Calculated properties

Calculations on beta-iron monoboride [Pnma, orthorhombic] with AM05 yield an average volume per atom of 7.7 A^3/atom. When it is measured, the volume is 8.23 Å³/atom (300 K, diffraction).
Calculations on AgAsI6Li2 [R-3, rhombohedral] (at 2 GPa) with DFT (r2SCAN) yield an average volume per atom of 29.7 A^3/atom.